the RPA on the volume (on r²SCAN's orbitals) gives Fe3Al2Si3 in P-1 a V_0 (RPA) of 12.39 Å³/atom. Experiment gives it a volume of 12.54 Å³/atom (293 K, diffraction).

the RPA on the volume (on r²SCAN's orbitals) predicts that pyrite-type MgSe2 in Pa-3 has a V_0 (RPA) of 22.31 Å³/atom.